Simulation summary

* C3H5N5O in #14: HSE06 hybrid DFT theoretical direct gap E_g^dir 4.85 eV, theoretical fundamental gap including spin–orbit effects 4.85 eV
* CaLaAlO4 in I4mm: HSE06 hybrid DFT theoretical direct gap E_g^dir 4.97 eV, calculated density 5.33 g cm⁻³, formation energy ΔE_cp relative to the most competing phases 25 meV/atom
* half-Heusler NbRuSb in #216: HSE06 hybrid DFT theoretical direct gap E_g^dir 2.33 eV, theoretical fundamental gap including spin–orbit effects 1.00 eV, theoretical minimum direct band gap with spin-orbit coupling 2.22 eV
* F6 Sb1 Te2 in #2: HSE06 hybrid DFT theoretical direct gap E_g^dir 1.54 eV, theoretical fundamental gap including spin–orbit effects 1.26 eV
* Cu1 Li1 Mn3 Te4 in #33: HSE06 hybrid DFT theoretical direct gap E_g^dir 1.39 eV
* O5 Ti1 W1 in #15: HSE06 hybrid DFT theoretical direct gap E_g^dir 3.96 eV, theoretical fundamental gap including spin–orbit effects 3.96 eV, calculated density 4.80 g cm⁻³, formation energy ΔE_cp relative to the most competing phases 98 meV/atom
* Ag1 Am1 Cs2 I6 in #225: HSE06 hybrid DFT theoretical direct gap E_g^dir 1.13 eV
* AgPdBr3 in P-1: r2SCAN+rVV10 theoretical direct gap E_g^dir 1.30 eV
* tetragonal Na3PS4: HSE06 hybrid DFT theoretical direct gap E_g^dir 3.38 eV, theoretical fundamental gap including spin–orbit effects 3.36 eV [experiment: band gap = 4.05 eV (powder, UV-vis diffuse reflectance)]
* Dy2ZnS4 in Pnma: HSE06 hybrid DFT (remark: 4f levels left out) theoretical direct gap E_g^dir 3.32 eV
* K4HCl3 in Cmmm: HSE06 hybrid DFT theoretical direct gap E_g^dir 5.31 eV, theoretical fundamental gap including spin–orbit effects 5.12 eV
* Rb2LiGaF6 in R-3m: r2SCAN meta-GGA theoretical direct gap E_g^dir 7.47 eV
* B5 Ge1 Si1 in #5: HSE06 hybrid DFT theoretical direct gap E_g^dir 2.63 eV
* F48 Mo7 Nb1 in #71: HSE06+D3 theoretical direct gap E_g^dir 1.02 eV, calculated density 2.72 g cm⁻³, formation energy ΔE_cp relative to the most competing phases 60 meV/atom
* In2 O5 Ti1 in #62: HSE06 hybrid DFT theoretical direct gap E_g^dir 3.77 eV, theoretical fundamental gap including spin–orbit effects 3.74 eV, calculated density 6.28 g cm⁻³, formation energy ΔE_cp relative to the most competing phases 9 meV/atom [experiment: density = 6.25 g/cm³ (measured density)]
* MoO(P2O7) in Pnma: HSE06 hybrid DFT theoretical direct gap E_g^dir 2.26 eV, theoretical fundamental gap including spin–orbit effects 2.26 eV